compound; space group; functional; result; expt.
MgCoB4; No. 65; a learned potential, harmonic, on a structure that the potential relaxed and DFT didn't; "MLIP ratio of the top to the bottom of the first phonon gap (1 if gapless) 1; ZPE (MLIP) 94.3 meV per atom; vibrational entropy at 298 K from a machine-learning potential 71.4 J/(mol K)"; -
Nb4VSn2; No. 166; PBEsol+DMFT; Sommerfeld coefficient 31.150 mJ/(mol K²); -
CdS2O3·2H2O; No. 14; r2SCAN+rVV10; "Cv (T = 50 K) 42 J/(mol K); Cv (T = 100 K) 86 J/(mol K); Cv (T = 200 K) 144 J/(mol K); Cv (T = 298 K) 178 J/(mol K); Cv (T = 600 K) 228 J/(mol K); Cv (T = 1000 K) 254 J/(mol K)"; -
Rb2LiGaF6; No. 166; DFT-r2SCAN; "phonon entropy at 50 K 27 J/(mol K); phonon entropy at 100 K 88 J/(mol K); phonon entropy at 200 K 196 J/(mol K); phonon entropy at 298 K 278 J/(mol K); phonon entropy at 600 K 440 J/(mol K); phonon entropy at 1000 K 564 J/(mol K)"; -
hexagonal WSi2; -; DFT-r2SCAN; "300 K volume 13.45 Å^3/atom; mass density at 300 K 9.88 g/cc; static-lattice bulk modulus 237 GPa; B(0 K) 233 GPa; B(300 K) 230 GPa; heat capacity at constant pressure (T = 300 K) 64.8 J/(mol K)"; "density 10.12 g/cm³ (CrSi2 type (C40), X-ray density); WSi2 (I4/mmm): volume 13.48 Å³/atom (diffraction); WSi2 (I4/mmm): bulk modulus 222 GPa, heat capacity 15.35 cal/(mol K) (293 K)"
RhMg; R-3m; DFT-PBEsol; "coefficient of linear expansion at 300 K averaged over the three principal axes 11.95 ppm/K; Grüneisen γ(300 K) 1.768; constant-pressure heat capacity (Cp) at 300 K 47.18 J/(mol K); S at 298.15 K 60.26 J/(mol K)"; -
Pd6Au3Zn; No. 11; DFT-r2SCAN; "energy above the convex hull 14 meV per atom; cohesive energy of the solid 3.83 eV per atom; N(E_F) 0.67 per eV per atom; bare Sommerfeld coefficient 15.7 mJ/(mol K²); density 13.86 g/cc; ΔE_f with SOC -0.203 eV per atom"; -
Ta2Mo2CN3; No. 6; PBEsol+DMFT; Sommerfeld coefficient 5.664 mJ/(mol K²); -